First-principles data

bonattite (CuSO4·3H2O) | r²SCAN (remark: the magnetic order is undecided) | largest atomic moment: 0.74 μB | magnetisation: 0.09 T | lead of parallel spins over the best other order: 0.0 meV per magnetic atom
Au4Al in I4/m | LDA | density of states within about 0.4 eV of the Fermi level: 0.279 states/eV per atom
pre-perovskite PbTiO3 in I4/m | HSE06 | computed band gap: 3.61 eV
ilmenite AgSbO3 | r2SCAN+rVV10 | volume: 13.6 Å³ per atom [expt.: AgSbO3 (Fd-3m): volume 13.44 Å³/atom (298 K, diffraction)]
SrAg10Ga2 in Fmmm | r²SCAN | interband ε2 (0.5 eV): 108 | interband ε2 (0.75 eV): 78 | interband ε2 (1 eV): 52 | interband ε2 (1.25 eV): 28 | interband ε2 (1.5 eV): 22 | interband ε2 (2 eV): 9.7
B19 MoIr in Pmma | r²SCAN | resistivity rise at 300 K: 0.37 % per K | resistivity at 77 K: 1.5 μΩ cm | resistivity of 8nm wire along best of three axes at 300 K: 18 μΩ cm | current weighted mean free path at 300 K: 7.2 nm | Drude lifetime at 300 K: 8.7 fs | electronic thermal conductivity by Wiedemann Franz at 300 K: 64 W/(m K)
Sc3PN in Cmcm | r²SCAN | electrons per atom (filled shells, Sc 3d): 1.8 | band centre from the Fermi level (filled shells, Sc 3d): -2.25 eV | electrons per atom (filled shells, P 3p): 4.1 | band centre from the Fermi level (filled shells, P 3p): -3.57 eV | electrons per atom (filled shells, N 2p): 4.2 | band centre from the Fermi level (filled shells, N 2p): -4.00 eV
BaScAs in P4/nmm | optB86b-vdW | density of states within about 0.4 eV of the Fermi level: 1.077 states/eV per atom